Computed values

crystal & symmetry & system & theory & remark & result & observed \\
\hline
monoclinic Co$_{3}$Rh$_{2}$Ir$_{4}$ intermetallic & C2/m & - & DFT (r2SCAN) & - & energy above the convex hull 42 meV/atom; cohesive energy 5.93 eV atom⁻¹; DOS at E$_{F}$ 0.97 per eV per atom; band-structure Sommerfeld coefficient γ$_{band}$ 20.61 mJ/(mol K²); density 16.16 g/cc; energy of formation including the spin-orbit interaction 0.016 eV atom⁻¹ & - \\
cubic YMgIr$_{4}$ intermetallic & F$\bar{4}$3m & - & DFT (r2SCAN) & - & energy above the convex hull 16 meV/atom; cohesive energy 6.31 eV atom⁻¹; DOS at E$_{F}$ 0.88 per eV per atom; band-structure Sommerfeld coefficient γ$_{band}$ 12.42 mJ/(mol K²); density 14.26 g/cc; energy of formation including the spin-orbit interaction -0.600 eV atom⁻¹ & - \\
trigonal C1 V2 & P$\bar{3}$m1 & [0001]–[1$\bar{1}$00] shear strain: +3.6% & PBEsol+DMFT & - & Sommerfeld constant 4.392 mJ/(mol K²) & unstrained VC0.5 (alloy, orthorhombic, Pbcn): Sommerfeld coefficient 2.27 mJ/(mol K²) \\
rhombohedral Cl1 O3 Rb1 & R3m & - & DFT (r2SCAN) & - & isochoric heat capacity C$_{V}$ at T = 50 K 40.5 J/(mol K); isochoric heat capacity C$_{V}$ at T = 100 K 63.5 J/(mol K); isochoric heat capacity C$_{V}$ at T = 200 K 81.5 J/(mol K); isochoric heat capacity C$_{V}$ at T = 298 K 93.5 J/(mol K); isochoric heat capacity C$_{V}$ at T = 600 K 112.5 J/(mol K); isochoric heat capacity C$_{V}$ at T = 1000 K 120.0 J/(mol K) & heat capacity 103.2 J/(mol K) (298.15 K, calorimetry) \\
Mo–Ta–Si metallic glass (52 at.% Mo, 26 at.% Ta and 22 at.% Si) & - & - & DFT (r2SCAN) & a learned potential made the glass & electronic density of states at the Fermi energy 0.64 per eV per atom; unrenormalised electronic heat capacity coefficient 1.8 ×10⁻⁴ k_B/K per atom & - \\
monoclinic La1 O4 Sb1 & P2$_{1}$/c & - & DFT (r2SCAN) & - & phonon entropy S$_{ph}$(50 K) 11.4 J/(mol K); phonon entropy S$_{ph}$(100 K) 36.0 J/(mol K); phonon entropy S$_{ph}$(200 K) 85.8 J/(mol K); phonon entropy S$_{ph}$(298 K) 127.8 J/(mol K); phonon entropy S$_{ph}$(600 K) 217.8 J/(mol K); phonon entropy S$_{ph}$(1000 K) 291.0 J/(mol K) & - \\
monoclinic barium calcium manganese selenide Ba$_{2}$CaMnSe$_{4}$ & P2$_{1}$/m & - & PET-OMat, harmonic, on a structure that the potential relaxed and DFT didn't & - & upper-to-lower edge frequency ratio of the lowest phonon band gap (machine-learning potential, 1 if no gap) 1; zero-point energy from a machine-learned potential 21.9 meV/atom; vibrational contribution to the entropy at T = 298 K (ML potential) 333.6 J/(mol K) & - \\
V2MnNiIr2Al2 & P-4m2 & - & DFT (r2SCAN) & - & energy above the convex hull 91 meV/atom; cohesive energy 5.42 eV atom⁻¹; DOS at E$_{F}$ 0.64 per eV per atom; band-structure Sommerfeld coefficient γ$_{band}$ 12.00 mJ/(mol K²); density 10.24 g/cc; energy of formation including the spin-orbit interaction -0.589 eV atom⁻¹ & - \\
orthorhombic yttrium manganese silicide YMnSi$_{2}$ & Cmcm & - & DFT (r2SCAN) & - & energy above the convex hull 0.0 meV/atom; cohesive energy 4.82 eV atom⁻¹; DOS at E$_{F}$ 0.27 per eV per atom; band-structure Sommerfeld coefficient γ$_{band}$ 2.60 mJ/(mol K²); density 4.94 g/cc & - \\
LaNiO3 & R-3c & - & PBEsol+DMFT & - & Sommerfeld constant 9.360 mJ/(mol K²) & Sommerfeld coefficient 11.7 mJ/(mol K²) (on a single crystal) \\
cubic calcium thorium nitride CaTh$_{3}$N$_{4}$ & Pm$\bar{3}$m & - & DFT (r2SCAN) & - & energy above the convex hull 16 meV/atom; cohesive energy 6.55 eV atom⁻¹; DOS at E$_{F}$ 0.24 per eV per atom; band-structure Sommerfeld coefficient γ$_{band}$ 4.48 mJ/(mol K²); density 9.78 g/cc; energy of formation including the spin-orbit interaction -1.667 eV atom⁻¹ & - \\
monoclinic Y$_{2}$PtAu intermetallic & P2$_{1}$/m & - & DFT (r2SCAN) & - & energy above the convex hull 0.0 meV/atom; cohesive energy 5.50 eV atom⁻¹; DOS at E$_{F}$ 0.57 per eV per atom; band-structure Sommerfeld coefficient γ$_{band}$ 5.36 mJ/(mol K²); density 10.31 g/cc; energy of formation including the spin-orbit interaction -1.167 eV atom⁻¹ & - \\
cubic TaMnFeSn intermetallic & F$\bar{4}$3m & - & DFT (r2SCAN) & - & phonon entropy S$_{ph}$(50 K) 10.0 J/(mol K); phonon entropy S$_{ph}$(100 K) 40.4 J/(mol K); phonon entropy S$_{ph}$(200 K) 93.6 J/(mol K); phonon entropy S$_{ph}$(298 K) 130.0 J/(mol K); phonon entropy S$_{ph}$(600 K) 197.6 J/(mol K); phonon entropy S$_{ph}$(1000 K) 248.0 J/(mol K) & - \\
monoclinic La$_{3}$Pt$_{4}$In$_{7}$ intermetallic & C2/m & - & DFT (r2SCAN) & - & energy above the convex hull 10 meV/atom; cohesive energy 4.55 eV atom⁻¹; DOS at E$_{F}$ 0.49 per eV per atom; band-structure Sommerfeld coefficient γ$_{band}$ 16.0 mJ/(mol K²); density 10.24 g/cc; energy of formation including the spin-orbit interaction -0.871 eV atom⁻¹ & - \\
tetragonal Ta$_{3}$Ru intermetallic & P4/mmm & - & PBEsol+DMFT & - & Sommerfeld constant 3.880 mJ/(mol K²) & - \\
tetragonal Fe$_{4}$Pd$_{5}$Cu intermetallic & P4/mmm & - & DFT (r2SCAN) & - & energy above the convex hull 20 meV/atom; cohesive energy 4.43 eV atom⁻¹; DOS at E$_{F}$ 0.63 per eV per atom; band-structure Sommerfeld coefficient γ$_{band}$ 15.0 mJ/(mol K²); density 9.98 g/cc & - \\